According to r2SCAN+U+rVV10, Cr₂XeF₁₀ [P-1, triclinic] has a number of 3d electrons per chromium atom in filled states of 3.7, a mean energy of the filled chromium 3d states measured from the valence band edge of -3.54 eV, a number of 5p electrons per xenon atom in filled states of 4.6, a mean energy of the filled xenon 5p states measured from the valence band edge of -2.64 eV, a number of 2p electrons per fluorine atom in filled states of 5.5 and a mean energy of the filled fluorine 2p states measured from the valence band edge of -3.48 eV.
In experiments on Sb2OS2 (P-1), the volume is 22.01 Å³/atom (diffraction). According to DFT-PBEsol, Sb₂OS₂ [Cmc2₁, orthorhombic] has a volume per atom of 20.7 Å3/atom.
At the r2SCAN+U level, MnBaO₃ [P6₃cm, hexagonal] (absolute temperature 300 K) shows a lattice thermal conductivity (kL) of 13 W m⁻¹ K⁻¹, a phonon thermal conductivity of the isotopically pure crystal of 13 W m⁻¹ K⁻¹, a phonon thermal conductivity for a grain size of 100 nm of 10 W m⁻¹ K⁻¹, a lattice heat diffusivity of 5.4 mm²/s, a CV of 2.33 MJ/(m³ K) and a heat-capacity-weighted anharmonic linewidth-to-frequency ratio in percent of 1.8.
According to DFT-r2SCAN, CsZnF3 [P63/mmc] has a dNN(Zn–F) of 2.04 Å and a dNN(Cs–F) of 3.14 Å.
At the DFT-r2SCAN level, amorphous calcium-zirconium-boron-phosphorus (68 at.% Ca, 20 at.% Zr, 7 at.% B and 5 at.% P) (remark: a learned potential made the glass; the alloy has partly unmixed; this method failed its lab check) shows a κe + κL at 600 K of 10.3 W m⁻¹ K⁻¹.
According to DFT-r2SCAN, CuPd₆Co [P4/mmm, tetragonal] has a g(EF) of 1.06 per eV per atom.
According to DFT-r2SCAN, BaZn2O3 [Immm] has a Ba-projected mean phonon frequency of 102 cm-1, a Zn-projected mean phonon frequency of 181 cm-1 and an O-projected mean phonon frequency of 353 cm-1.
According to DFT-r2SCAN, BiSrBaSbO₆ [P-1, triclinic] has a principal EFG component Vzz at the Ba site of -5.92 ×10²¹ V/m², a ηQ(Ba) of 0.56, a magnitude of CQ(Ba) of 33.8 MHz, a highest Ba NQR frequency of 17.7 MHz, a principal EFG component Vzz at the Sr site of -6.14 ×10²¹ V/m² and a ηQ(Sr) of 0.25.
When Se (P21/c) at ambient pressure is measured, the volume is 28.47 Å³/atom (173 K, diffraction). At the DFT (LDA) level, Se [C2/m, monoclinic] (under 4 GPa pressure) (remark: doubtful) shows a volume per atom of 20.8 Å3/atom.
At the GW (G0W0@r2SCAN) level, Mg₅SSeTe₃ [R3m, rhombohedral] shows a calculated lowest direct band-gap energy E_dir of 3.219 eV.
At the DFT-r2SCAN level, AuCuCa₂ [Amm2, orthorhombic] shows a Drude plasma frequency of 4.72 eV, a root-mean-square Fermi velocity of 6.14 ×10⁵ m/s, a ρ0 × λ of 14.8 ×10⁻¹⁶ Ω m², a smallest intraband plasma frequency of 4.00 eV, a max. plasma freq. of 5.76 eV and a figure of merit ρλ along the optimal transport axis of 10.7 ×10⁻¹⁶ Ω m².
According to DFT-PBEsol, YAuSe2 [R-3m] has a low-frequency dielectric constant of 11.3.
At the r2SCAN with HSE06 band edges level, a lithium-for-carbon substitution in 4H-SiC (site at 0 0 0.19, multiplicity 2, Wyckoff letter a) (remark: further charges may be stable) shows a charge-state transition level (+3/+2) referenced to the VBM of 1.34 eV, a charge-state transition level (+3/+2) under the CBM of 1.80 eV, a charge-state transition level (+2/+1) referenced to the VBM of 1.61 eV, a charge-state transition level (+2/+1) under the CBM of 1.53 eV, a charge-state transition level (+1/0) referenced to the VBM of 2.09 eV and a charge-state transition level (+1/0) under the CBM of 1.05 eV.
At the DFT-HSE06 level, Pt₃Ca₂O₈ [R-3m, rhombohedral] shows a calculated band-gap energy of 2.91 eV.
At the r2SCAN+U+rVV10 shifted to the HSE06 gap level, KFe2PdBr8 [Cm] shows a calculated energy difference ΔE (absorption onset minus band gap) of 0.04 eV, a direct absorption onset at α = 10 μm⁻¹ of 1.79 eV, a direct absorption coefficient at 589 nm of 12 per μm and a photovoltaic efficiency limit of a 0.5 μm film from direct optical transitions of 30.9 %.
According to r2SCAN+rVV10, the P6₃/mcm Nb₅N₆(10-10)/I4/mmm TiAl₃(112) interface has an ideal work of separation (W_sep) of 3.29 J/m², a shortest nearest-neighbour distance across the interface of 2.03 Å and a CPD of -0.64 eV.
At the DFT-r2SCAN level, Y₇LaO₁₂ [I2₁2₁2₁, orthorhombic] shows a mean Bader charge on lanthanum atoms of 2.09 e, a mean Bader charge on yttrium atoms of 2.21 e and a mean Bader charge on oxygen atoms of -1.46 e.
At the r2SCAN+rVV10 level, C13H12MnN8 [P-1] shows an electron DOS mass mde of 9.1 m_e, a Nc at 300 K of 6.8e+20 cm^-3, an energy distance to the next-lowest conduction band with the same spin orientation of 0.05 eV, a hole density-of-states effective mass of 14 m_e, a 300 K effective density of valence-band states NV of 1.3e+21 cm^-3 and a VB1–VB2 splitting in the spin channel of the VBM of 0.25 eV.
At the r2SCAN+SOC level, InAlS2 [C2/m] shows a valence-band spin-splitting energy of 0.00 meV, a valence-band linear Rashba/Dresselhaus spin-splitting coefficient of 0.00 eV Å, a spin-orbit-induced spin splitting in the conduction band of 0.00 meV and a conduction-band spin-splitting coefficient α of 0.00 eV Å.
According to DFT-r2SCAN, Ni₃Y₂ [Cmce, orthorhombic] has a formation energy per atom of -0.36 eV per atom.
At the DFT-r2SCAN level, CuYBaS₃ [Cmcm, orthorhombic] shows a calculated band-gap energy of 1.41 eV.
At the r2SCAN+rVV10 shifted to the HSE06 gap level, NbOICl₂ [C2, monoclinic] shows a n at 589 nm along the indicatrix axis 13° from the crystallographic c axis of 2.33, a real part of the refractive index for E ∥ b at 589 nm of 2.65 and a 589 nm refractive index along an indicatrix axis inclined at 20° to a of 3.17.
According to r2SCAN+rVV10 and HSE06, NbP2S6 [P1] (remark: signs depend on the cell's orientation) has a d11 of 0.3 pC/N, a d12 of -0.8 pC/N, a d13 of -0.7 pC/N, a d14 of -3.1 pC/N, a d15 of 1.9 pC/N and a d16 of -14.7 pC/N.
At the DFT-r2SCAN level, GaAuYMg [F-43m, cubic] ([110] axis strained uniaxially by -1%) shows a lowest zone-centre optic mode frequency (negative when imaginary) of 81.49 cm-1.